Calculated properties

## Zr<sub>2</sub>Cr<sub>3</sub>Ru in No. 63
r2SCAN+SOC results
spin magnetisation: 0.28 T

## CoNi<sub>12</sub>Ge<sub>3</sub> in No. 123
r2SCAN+SOC results
spin magnetisation: 0.37 T

## NiPd5Cu2 in Pbam
r2SCAN+SOC results
spin magnetisation: 0.21 T

## ordered VTe<sub>0.5</sub>Se<sub>1.5</sub> in No. 6
r2SCAN+SOC results
spin magnetisation: 0.22 T

## Mn<sub>5</sub>Co<sub>4</sub>Ru in No. 123
r2SCAN+SOC results
spin magnetisation: 1.91 T

## Sc<sub>6</sub>Fe<sub>2</sub>Cu in No. 71
r2SCAN+SOC results
spin magnetisation: 0.09 T

## Li<sub>5</sub>CrCl<sub>8</sub> in No. 65
r2SCAN+SOC results
spin magnetisation: 0.13 T

## V2O2F3 in P-1
r2SCAN+SOC results
spin magnetisation: 0.46 T

## CoPd<sub>2</sub> in No. 62
r2SCAN+SOC results
spin magnetisation: 0.78 T

## YCr<sub>2</sub>Fe<sub>10</sub> in No. 71
r2SCAN+SOC results
spin magnetisation: 1.58 T
observed: YCr2Fe10 (ThMn12 type, I4/mmm): saturation moment per atom 1.31 μB (average per 3d transition metal atom)

## CoPt<sub>2</sub> in No. 141
r2SCAN+SOC results
spin magnetisation: 0.79 T

## Cr<sub>2</sub>NiRh<sub>9</sub> in No. 123
r2SCAN+SOC results
spin magnetisation: 0.13 T

## FePd4Ag in Pmmm
r2SCAN+SOC results
spin magnetisation: 0.54 T

## V<sub>3</sub>Fe<sub>5</sub> in No. 65
r2SCAN+SOC results
spin magnetisation: 0.82 T

## Ni<sub>5</sub>Zn in No. 12
r2SCAN+SOC results
spin magnetisation: 0.52 T

## Ba<sub>3</sub>V<sub>2</sub>S<sub>7</sub> in No. 173
r2SCAN+SOC results
spin magnetisation: 0.07 T

## LiTiV<sub>2</sub>O<sub>6</sub> in No. 1
r2SCAN+SOC results
spin magnetisation: 0.35 T

## L12 CoNi3 in Pm-3m
r2SCAN+SOC results
spin magnetisation: 1.13 T
observed: CoNi3 (Fm-3m): saturation moment per atom 0.9 μB (extrapolated to 0 K and infinite field, magnetic induction)

## trippkeite copper(II) metaarsenite
r2SCAN+SOC results
spin magnetisation: 0.11 T
observed: saturation moment per atom 0.15 μB (tetragonal trippkeite (schafarzikite type), 1.85 K, SQUID magnetization)

## Ca3Ni8Cu in R-3m
r2SCAN+SOC results
spin magnetisation: 0.18 T